formula & symmetry & system & method & bulk modulus K [GPa] & experimental value \\
\hline
Re$_{2}$C & #194 & single point on the r2SCAN geometry & RPA & 403 & bulk modulus = 375 GPa (single crystal, single-crystal XRD under compression) \\
Y$_{2}$LaCa & #99 & - & r2SCAN meta-GGA & 29 & - \\
Sc$_{6}$O$_{5}$ & #12 & - & DFT (PBEsol) & 167 & - \\
TiHfN$_{2}$ & #194 & - & r2SCAN meta-GGA & 277 & - \\
In$_{12}$NiLa$_{4}$ & #229 & - & r2SCAN meta-GGA & 61 & - \\
LaTa2Fe9 & R-3m & - & r2SCAN meta-GGA & 148 & - \\
Mo$_{2}$Ga$_{2}$BiLuO$_{12}$ & #7 & - & r2SCAN+U & 148 & - \\
Pb$_{3}$Sn$_{2}$Se$_{6}$ & #5 & - & PET-MAD-S 1.6 (machine-learned potential) & 28 & - \\
BaMoO4 & I41/amd & - & r2SCAN meta-GGA & 56 & BaMoO4 (scheelite, I41/a): bulk modulus = 56 GPa (high-pressure synchrotron powder X-ray diffraction) \\
Sr3Si2As4 & C2/c & - & r2SCAN meta-GGA & 46 & - \\
AlPdY$_{4}$ & #216 & - & r2SCAN meta-GGA & 63 & - \\
Co$_{4}$ScBaP$_{4}$ & #123 & - & r2SCAN meta-GGA & 110 & - \\
MgNa$_{2}$Si$_{5}$O$_{12}$ clinopyroxene & - & - & r2SCAN meta-GGA & 130 & - \\
MoTiN$_{2}$ & #194 & - & r2SCAN meta-GGA & 323 & - \\
La4AlBiTe2 & P4/mmm & - & r2SCAN meta-GGA & 52 & - \\
RuBiS & #61 & - & r2SCAN meta-GGA & 128 & - \\
AuP$_{2}$ & #65 & - & r2SCAN meta-GGA & 95 & - \\
Bi$_{3}$Y$_{6}$TeSe$_{2}$ & #12 & - & r2SCAN+rVV10 & 68 & - \\
Al$_{2}$InNi$_{5}$ & #65 & - & r2SCAN meta-GGA & 172 & - \\
MoTi$_{5}$ & #2 & - & r2SCAN meta-GGA & 127 & - \\
Ti$_{4}$La$_{3}$LiO$_{12}$ & #8 & - & r2SCAN+rVV10 & 185 & - \\
Ag$_{3}$Pt$_{5}$ & #38 & - & r2SCAN meta-GGA & 195 & - \\
ZrFe$_{2}$Ba$_{3}$O$_{8}$ & #164 & - & r2SCAN+U & 100 & - \\
cubic Laves phase Cr$_{2}$Zr & - & - & revPBE+D3 & 194 & bulk modulus = 162 GPa (C15) \\
GaBa$_{3}$O & #62 & - & r2SCAN+rVV10 & 37 & - \\
Ga$_{2}$AlIn$_{3}$P$_{3}$Sb$_{3}$ & #157 & at the lattice parameters of In$_{3}$AlGa$_{2}$As$_{3}$Sb$_{3}$ & r2SCAN meta-GGA & 47 & - \\
HfLuN$_{2}$ & #123 & - & r2SCAN meta-GGA & 236 & - \\
RuFeLaSrO$_{6}$ & #7 & - & r2SCAN+U & 178 & - \\
C$_{32}$H$_{32}$N$_{2}$ & #2 & - & r2SCAN+rVV10 & 14 & - \\
MnCu$_{2}$S$_{3}$ & #43 & - & r2SCAN meta-GGA & 77 & - \\
WMoSi$_{4}$ & #129 & - & MACE-MPA-0 (machine-learned potential) & 277 & - \\
GaZr$_{4}$C$_{2}$P & #187 & - & r2SCAN meta-GGA & 152 & - \\